{"compound": "orthorhombic Sc₈TeSe₃", "space_group": "Amm2, orthorhombic", "method": "DFT-HSE06", "calculated electronic band gap [eV]": 0.00}
{"compound": "cubic Fr₂NaAlF₆", "space_group": "Fm3̄m, cubic", "method": "DFT-PBEsol", "calculated electronic band gap [eV]": 6.23}
{"compound": "tetragonal AgBS₂", "space_group": "I4̄2d, tetragonal", "method": "DFT-HSE06", "calculated electronic band gap [eV]": 3.01}
{"compound": "alpha-NbO₂", "space_group": "I4₁/a, tetragonal", "method": "optB86b-vdW", "calculated electronic band gap [eV]": 0.38, "experimental value": "band gap 0.88 eV"}
{"compound": "tetragonal BeZn₄Se₅", "space_group": "I4̄, tetragonal", "method": "DD-r2SCANH", "calculated electronic band gap [eV]": 3.12}
{"compound": "KPdRhF6", "space_group": "Imma", "method": "DFT-HSE06", "calculated electronic band gap [eV]": 3.19}
{"compound": "monoclinic CuSi₂", "space_group": "C2/m, monoclinic", "method": "DFT-r2SCAN", "calculated electronic band gap [eV]": 0.00}
{"compound": "Bi₂Te₀.₃₃₃Se₂.₆₆₇", "space_group": "R3̄m, rhombohedral", "system": "random-alloy phase", "method": "DFT-HSE06", "calculated electronic band gap [eV]": 0.78}
{"compound": "tetragonal AgCd₂GaS₄", "space_group": "I4̄2m, tetragonal", "method": "GW (G₀W₀@r2SCAN)", "calculated electronic band gap [eV]": 2.21, "experimental value": "AgCd2GaS4 (Pmn21): band gap 2.28 eV (single crystal, 297 K, optical absorption edge)"}
{"compound": "high-pressure delta-V₂O₅", "system": "biaxial ε_∥ = +3%, (010) plane", "method": "AM05", "calculated electronic band gap [eV]": 1.29, "experimental value": "unstrained V2O5 (Pmmn): band gap 2.2 eV (indirect)"}
{"compound": "tetragonal W₂B", "space_group": "I4/mcm, tetragonal", "system": "biaxial ε_∥ = +1.5%, (110) plane", "method": "DFT-HSE06", "calculated electronic band gap [eV]": 0.00, "experimental value": "unstrained W2B (I4/mcm): band gap 0 eV (a metal, no gap)"}
{"compound": "orthorhombic Cu₂CdGeTe₄", "space_group": "Fmm2, orthorhombic", "method": "DFT-HSE06", "calculated electronic band gap [eV]": 0.68}
{"compound": "monoclinic Sb₇O₅F₁₁", "space_group": "C2, monoclinic", "method": "DFT-HSE06", "calculated electronic band gap [eV]": 5.06}
{"compound": "tetragonal RaAg₂GeS₄", "space_group": "I4̄2m, tetragonal", "method": "DFT-HSE06", "calculated electronic band gap [eV]": 1.71}
{"compound": "orthorhombic K₂CoTiS₄", "space_group": "Fddd, orthorhombic", "method": "r2SCAN+rVV10", "calculated electronic band gap [eV]": 1.21}
{"compound": "triclinic BeAl₂Te₃Se", "space_group": "P1, triclinic", "system": "uniaxially strained by +1.5% along [100]", "method": "DFT-HSE06", "calculated electronic band gap [eV]": 2.45}
{"compound": "tetragonal Hf₂Pd₂InSb", "space_group": "I4̄2d, tetragonal", "method": "DFT-HSE06", "calculated electronic band gap [eV]": 0.55}
{"compound": "cubic TaFeOsAl", "space_group": "F4̄3m, cubic", "method": "DFT-r2SCAN", "calculated electronic band gap [eV]": 0.43}
{"compound": "orthorhombic BeZnSe₂", "space_group": "Pna2₁, orthorhombic", "system": "pressurized to 3 GPa", "method": "DFT-HSE06", "calculated electronic band gap [eV]": 3.87}
{"compound": "monoclinic CdAl₄Sb₂As₂Se", "space_group": "Pm, monoclinic", "method": "B1WC", "calculated electronic band gap [eV]": 1.49}
{"compound": "orthorhombic YMgAl₃", "space_group": "Cmcm, orthorhombic", "method": "DFT-r2SCAN", "calculated electronic band gap [eV]": 0.00}
{"compound": "monoclinic FeAsP", "space_group": "P2₁/c, monoclinic", "method": "DFT-HSE06", "calculated electronic band gap [eV]": 1.39}
{"compound": "tetragonal ScRuIn", "space_group": "I4mm, tetragonal", "system": "(110)-oriented surface, film 4.7 angstroms in thickness", "method": "DFT-PBEsol", "calculated electronic band gap [eV]": 0.00}
{"compound": "Al2Cr4O9", "space_group": "P-3c1", "method": "DFT-HSE06", "calculated electronic band gap [eV]": 4.85}
{"compound": "cubic K₆NiCl₈", "space_group": "Fm3̄m, cubic", "method": "DFT-HSE06", "calculated electronic band gap [eV]": 4.69}
{"compound": "orthorhombic PbCuScSeS₂", "space_group": "Cmcm, orthorhombic", "method": "DFT-HSE06", "calculated electronic band gap [eV]": 1.52}
{"compound": "orthorhombic Ce₃PuO₈", "space_group": "Cmmm, orthorhombic", "method": "DFT-HSE06", "calculated electronic band gap [eV]": 2.64}
{"compound": "monoclinic In₄AlGaF₁₂", "space_group": "C2/m, monoclinic", "method": "DFT-HSE06", "calculated electronic band gap [eV]": 0.30}
{"compound": "orthorhombic CuMgScSe₃", "space_group": "Cmcm, orthorhombic", "method": "DFT-HSE06", "calculated electronic band gap [eV]": 1.48}
{"compound": "tetragonal CaCu₂P", "space_group": "I4̄m2, tetragonal", "method": "HISS", "calculated electronic band gap [eV]": 0.00}
{"compound": "orthorhombic MgHfZnGa", "space_group": "Pmmm, orthorhombic", "system": "biaxial ε_∥ = +1.5%, (010) plane", "method": "r2SCAN+SOC", "calculated electronic band gap [eV]": 0.00}
{"compound": "As2Se3", "space_group": "C2/m", "system": "at 1.5 GPa", "method": "HSE06+D3", "calculated electronic band gap [eV]": 1.00, "experimental value": "As2Se3 (amorphous) at ambient pressure: optical gap 1.8 eV (300 K, optical absorption)"}